Simulation summary

BaIn2 [Imma] by DFT-LDA => density of states within about 0.2 eV of the Fermi level 0.240 states/eV per atom
AuCuSe [Cmcm], on the lattice of AuCuS by SOGGA11 (remark: doubtful: it relaxed to a cell whose proportions differ from the given one's by over 8%) => density of states within about 0.2 eV of the Fermi level 0.055 states/eV per atom
IrS2 [P42/mnm] by DFT-LDA => density of states within about 0.2 eV of the Fermi level 0.924 states/eV per atom
FeS [P-6m2], on the lattice of TiS by r2SCAN meta-GGA => density of states within about 0.2 eV of the Fermi level 0.549 states/eV per atom, mean Fermi velocity 2.201 10⁵ m/s, spin polarisation near the Fermi level -4.57 %, largest spin moment on one atom 3.487 μB; vs measured: unstrained FeS (P-62c): ordered moment = 3.21 μB (for Fe)
VIr2 (101) [I41/amd], slab thickness = 11.2 Å by DFT-LDA => density of states within about 0.2 eV of the Fermi level 0.971 states/eV per atom, largest spin moment on one atom 0.018 μB
SrRuO3 [I4/mcm], +1% biaxial strain in the (110) plane, other dimensions held by DFT (PBEsol) => density of states within about 0.2 eV of the Fermi level 0.506 states/eV per atom, spin polarisation near the Fermi level -18.59 %, largest spin moment on one atom 1.002 μB, energy relative to the unstrained cell 3.177 meV/atom, mean in-plane stress, positive in tension 4.306 GPa; vs measured: unstrained SrRuO3 (perovskite, Pnma): ordered moment = 1.4 μB (for Ru, neutron diffraction)
Ga4AlN4As [I-4m2] by r2SCAN-L => density of states within about 0.2 eV of the Fermi level 0.080 states/eV per atom
Hf4Cr2IrRh [P4/mmm] by DFT (PBEsol) => density of states within about 0.2 eV of the Fermi level 0.772 states/eV per atom, spin polarisation near the Fermi level -39.64 %, largest spin moment on one atom 0.990 μB
Ti2ZnN MAX phase, sheared by +1.12% between the [0001] and [11-20] axes by r2SCAN-L => density of states within about 0.2 eV of the Fermi level 0.538 states/eV per atom
Rh4Ni (10-11) [R-3m], slab thickness = 9.2 Å by r2SCAN meta-GGA => density of states within about 0.2 eV of the Fermi level 1.415 states/eV per atom, spin polarisation near the Fermi level -17.62 %, largest spin moment on one atom 1.017 μB
Ni7Sn [Fm-3m], at 3 GPa by r2SCAN meta-GGA => density of states within about 0.2 eV of the Fermi level 0.987 states/eV per atom, spin polarisation near the Fermi level -65.71 %, largest spin moment on one atom 0.840 μB
NbMoSi2 [P3m1] by DFT (PBEsol) => density of states within about 0.2 eV of the Fermi level 0.509 states/eV per atom, shear modulus (Hill average) 48.18 GPa, Young's modulus (Hill average) 133.3 GPa, elastic constant C11 188.4 GPa, elastic constant C12 171.8 GPa, elastic constant C13 191.2 GPa
HgSiTe [Pmmn], in the HgSiSe lattice by DFT-LDA => density of states within about 0.2 eV of the Fermi level 0.396 states/eV per atom
UGa2 [P6/mmm] by BEEF-vdW (remark: doubtful: the cell's symmetry or starting geometry may have kept it from a lower structure) => density of states within about 0.2 eV of the Fermi level 1.154 states/eV per atom, mean Fermi velocity 2.745 10⁵ m/s, spin polarisation near the Fermi level 43.36 %, largest spin moment on one atom 2.545 μB; vs measured: ordered moment = 3 μB (for U, neutron diffraction)
Zr3Sn (111) [Pm-3m], slab thickness = 15.3 Å by r2SCAN+SOC => density of states within about 0.2 eV of the Fermi level 1.067 states/eV per atom
RhAl5 [P-62m] by DFT-LDA => density of states within about 0.2 eV of the Fermi level 0.547 states/eV per atom
hcp Cd by optPBE-vdW => density of states within about 0.2 eV of the Fermi level 0.348 states/eV per atom, Drude plasma energy (mean over directions) 8.100 eV, Drude plasma energy (in the basal plane) 8.127 eV, Drude plasma energy (along c) 8.046 eV, resistivity times mean free path, ρλ (mean over directions) 10.48 10⁻¹⁶ Ω m², resistivity times mean free path, ρλ (in the basal plane) 10.06 10⁻¹⁶ Ω m²
Ti3SnC [Pm-3m] by HSE06 hybrid DFT => density of states within about 0.2 eV of the Fermi level 0.501 states/eV per atom
Ba2Zn2Sn [C2/c], in the Ba2Au2Sn lattice by r2SCAN+rVV10 => density of states within about 0.2 eV of the Fermi level 0.654 states/eV per atom
W6PtCu [P4/mmm] by mTASK => density of states within about 0.2 eV of the Fermi level 0.505 states/eV per atom
TiPd2 [I4/mmm], ε = +3% along [100], all other strain components zero by DFT (PBEsol) => density of states within about 0.2 eV of the Fermi level 0.697 states/eV per atom, mean Fermi velocity 3.170 10⁵ m/s, energy relative to the unstrained cell 5.553 meV/atom, uniaxial stress, positive in tension 4.686 GPa
D022 VNi3, (001)-plane biaxial strain: +1.5% by DFT (PBEsol) => density of states within about 0.2 eV of the Fermi level 0.663 states/eV per atom, mean Fermi velocity 2.696 10⁵ m/s, energy relative to the unstrained cell 4.951 meV/atom, mean in-plane stress, positive in tension 4.791 GPa
Au5Sn [R32] by rev-vdW-DF2 => density of states within about 0.2 eV of the Fermi level 0.285 states/eV per atom
Sr2Ru3O8 [C2/m], (110) surface, 5.4 Å film by DFT (PBEsol) => density of states within about 0.2 eV of the Fermi level 0.603 states/eV per atom, spin polarisation near the Fermi level 18.56 %, largest spin moment on one atom 0.425 μB
SrLaGa8 [C2/m] by DFT (PBEsol) => density of states within about 0.2 eV of the Fermi level 0.304 states/eV per atom
V2CrC2 [Cmc21] by WC => density of states within about 0.2 eV of the Fermi level 0.660 states/eV per atom
MoHfFeAl [P4mm] by WC => density of states within about 0.2 eV of the Fermi level 0.915 states/eV per atom, mean Fermi velocity 2.434 10⁵ m/s, spin polarisation near the Fermi level 37.27 %, largest spin moment on one atom 1.047 μB
Ta2Mn3Al [P4/mmm], (110)-plane biaxial strain: -3.6% by LDA (VWN) => density of states within about 0.2 eV of the Fermi level 0.949 states/eV per atom, spin polarisation near the Fermi level -53.02 %, largest spin moment on one atom 0.678 μB
Sc6RuSe2 [P-62m] by r2SCAN meta-GGA => density of states within about 0.2 eV of the Fermi level 0.918 states/eV per atom
IrAuIn2 [Pmmm] by DFT (PBEsol) => density of states within about 0.2 eV of the Fermi level 0.413 states/eV per atom, mean Fermi velocity 6.994 10⁵ m/s, shear modulus (Hill average) 17.11 GPa, Young's modulus (Hill average) 49.34 GPa, Drude plasma energy (mean over directions) 6.118 eV, Drude plasma energy (in the basal plane) 5.425 eV
PtSeTe [C2/m], sheared by +2.25% between the [010] and [001] axes by vdW-DF3-opt1 => density of states within about 0.2 eV of the Fermi level 0.383 states/eV per atom
TaW3N4 [P-6m2], (11-20) surface, 7.2 Å film by DFT-LDA => density of states within about 0.2 eV of the Fermi level 0.483 states/eV per atom